DFT results

monoclinic sodium hydroxide, -2% biaxial strain in the (001) plane | HSE | calculated bandgap energy: 4.93 eV
face-centered cubic iridium, +3.6% shear strain between [001] and [110] | r²SCAN | electron-phonon coupling constant λ: 0.450 | electron MFP at 300 K: 8.131 nm; vs observed: unstrained Ir (Fm-3m): electron–phonon coupling constant 0.34 (by McMillan's formula, inverted McMillan formula from Tc and the Debye temperature)
Hf2NiGa8 [P4/mmm] | r²SCAN | average volume per atom: 16.2 Å³ per atom
HgZn4S5 [I-4] | r2SCAN+rVV10 | calculated bandgap energy: 1.90 eV
K2Pd(CN)4 (potassium tetracyanopalladate(II)) [#141] | HSE | ΔE_f: -0.12 eV per atom
bct indium, +3% uniaxial strain along [100], other dimensions held | GGA-PBE (remark: doubtful) | strain-induced change in total energy: 2.856 meV atom⁻¹
calcite-type cadmium carbonate, +1.5% uniaxial strain along [0001] | HSE | calculated bandgap energy: 4.76 eV
Na2TlCrO4 [#121] | r2SCAN+U | crystal density: 5.00 g cm⁻³ | signed distance to the hull of all other phases (positive above): 40 meV atom⁻¹
ordered Ga0.5Al0.5P [#115], +3.6% biaxial strain in the (110) plane | DFT-LDA | directionally averaged hole effective mass (harmonic mean): 0.248 m0 | strain-induced change in total energy: 20.38 meV atom⁻¹ | half-trace of the in-plane stress tensor (compression negative): 4.435 GPa
ordered BiSbSe0.5Te2.5 [#12], nanosheet, 1 layer | r2SCAN+D3(BJ) | cleaving energy: 0.30 J m-2
Cr2VO5 [#15], transition: Néel | PBE force theorem | θ_CW (magnetic force theorem): -110 K
zircon lutetium orthovanadate | WC | directionally averaged hole effective mass (harmonic mean): 5.834 m0
Ti2V4H13 [#38] | GGA-PBEsol | average volume per atom: 6.0 Å³ per atom
Cu2PO4 [#15] | r²SCAN | spin polarisation of the current along its most favourable direction: 0.0 % | largest altermagnetic splitting between spin-up and spin-down bands: 0.00 eV | average altermagnetic (AM) splitting of opposite-spin bands: 0.000 eV | E(lowest non-altermagnetic order) − E(lowest altermagnetic order): -2.9 meV per magnetic atom
LiTiVO4 [#26] | r²SCAN | calculated minimum direct energy gap: 0.50 eV
MgAl2S4 (magnesium thioaluminate) [#82] | r2SCAN+U, scaled to measurement | Mn²⁺ luminescence energy from r2SCAN+U: 2.17 eV
Na2AgF4 [P21/c] | r²SCAN | ΔE_f: -2.25 eV per atom
Ba3GeS4 [Cm] | r²SCAN | net magnetic moment μ: 0.00 Bohr magnetons per atom
WMoN [I-4m2] | GGA-PBEsol | ΔE_f: -0.32 eV per atom
Au2S (aurous sulfide) [#224] | HSE | calculated minimum direct energy gap: 2.81 eV | calculated SOC-corrected band gap: 2.35 eV
YNi3Al2 [#191] | r²SCAN | ΔE_f: -0.61 eV per atom
Os (osmium) [#194] | r²SCAN | average volume per atom: 14.0 Å³ per atom; vs observed: volume 13.99 Å³/atom (diffraction)
Cs4Co4O9 [#1] | r2SCAN+U | ΔE_f: -1.30 eV per atom
LiMo2O4 [#74] | r2SCAN+U | net magnetic moment μ: 0.00 Bohr magnetons per atom